Simulation summary

r2SCAN run on CsBaSrReO6 in Pc finished: ρ_calc = 6.54 g/cc, crystal binding energy relative to isolated atoms = 5.38 eV/atom
Boltzmann equation in PET-MAD, on a structure that the potential relaxed and DFT didn't run on Li2CrO4 in R-3, temperature: 300 finished: Tr(κ_L)/3 at 300 K (BTE, ML interatomic potential) = 3.16 W/(m K), largest eigenvalue of the κ_l tensor at 300 K (MLIP + BTE) = 3.73 W/(m K), lowest directional lattice thermal conductivity at 300 K from the Boltzmann transport equation with a machine-learning interatomic potential = 2.88 W/(m K), κ_L anisotropy (max/min) at 300 K from the phonon BTE with an ML potential = 1.30, average isotopically pure lattice thermal conductivity at 300 K (BTE, machine-learning potential) = 3.18 W/(m K), MLIP-predicted mean relative line width of the phonon modes at 300 K from the Peierls-Boltzmann equation = 2.4 %
r2SCAN run on La2RhSiP in P4/nmm finished: formation enthalpy = -1.34 eV/atom
HSE06 run on LiS in I4/mcm finished: mean atomic volume = 20.6 Å³ per atom
r2SCAN run on Mg26ZnO27 in Fm-3m finished: ρ_calc = 3.75 g/cc, ΔE vs. competing phases = 3 meV atom⁻¹, crystal binding energy relative to isolated atoms = 5.20 eV/atom
r2SCAN+rVV10 run on Na2CeO3 in C2/m finished: formation enthalpy = -2.70 eV/atom
BLYP run on 4H-BaMnO3, neutral barium vacancy (VBa) (site 1 of 2), 40 atoms per supercell, pure elements as reference (remark: not the ground state; doubtful: it includes the strain energy of another functional's geometry) finished: defect formation enthalpy ΔH_f = 7.72 eV
BEEF-vdW run on LiBaCl3 in Ama2 finished: mean atomic volume = 27.3 Å³ per atom
r2SCAN+U run on SrLaVO4 in C2 finished: ρ_calc = 5.97 g/cc, ΔE vs. competing phases = -19 meV atom⁻¹
GW (G0W0 from LDA) run on perovskite KZnF3, under 12 GPa finished: theoretical minimum direct energy gap = 10.35 eV
PBEsol run on ScAl2Te4 in R-3m finished: mean atomic volume = 30.1 Å³ per atom
LAK run on K2PtBr4 in P4/mmm finished: average electron effective mass = 0.65 m_e
r2SCAN+rVV10 run on OsF5 in C2221 finished: ρ_calc = 6.07 g/cc, ΔE vs. competing phases = -84 meV atom⁻¹, crystal binding energy relative to isolated atoms = 4.12 eV/atom
PBEsol run on MnCoSeTe in P3m1, [0001] axis strained uniaxially by +1% finished: lattice parameter a = 3.728 Å, c-axis lattice parameter = 5.630 Å, ρ_calc = 7.854 g/cc, average nearest-neighbor distance ⟨d_NN⟩ = 2.514 Å, shortest bond length from Co to its first coordination sphere = 2.461 Å, maximum distance from Co to its first-shell neighbors = 2.624 Å
PBE run on fcc Pt, +1.5% equibiaxial strain in (001) finished: resistivity–mean free path product in the basal plane = 3.690 10⁻¹⁶ Ω m², ρ × λ parallel to the c axis = 3.585 10⁻¹⁶ Ω m², ΔE vs. the undeformed cell = 3.637 meV atom⁻¹, average in-plane stress (tensile positive) = 2.583 GPa
r2SCAN run on Ca2RhH6 in I4/mmm finished: formation enthalpy = -0.64 eV/atom
HSE06 run on ordered Sn0.25Ge0.75Se in P21/m finished: theoretical minimum direct energy gap = 0.987 eV
r2SCAN run on RbCuMnSe2 in I-4m2 finished: net magnetization = 0.00 μ_B/atom
r2SCAN run on inverse spinel NiIn2S4 in Imma finished: mean atomic volume = 20.9 Å³ per atom
r2SCAN run on Tl4TbTe5 in R-3m finished: mean atomic volume = 34.1 Å³ per atom
HSE06 run on Cs3Mg2F7 in I4/mmm finished: theoretical smallest valence-to-conduction band separation at the same k-point = 8.73 eV
PBE run on K2CuVS4 in Fddd finished: ρ_calc = 2.59 g/cc, ΔE vs. competing phases = -22 meV atom⁻¹, crystal binding energy relative to isolated atoms = 3.90 eV/atom
LDA run on cubic Pb2MgWO6 finished: mean atomic volume = 12.2 Å³ per atom [experimental value: Pb2MgWO6 (Pnma): volume 12.88 Å³/atom (diffraction)]
GW (G0W0 from PBE) run on ScGaN2 in P3m1 finished: theoretical E_g = 3.44 eV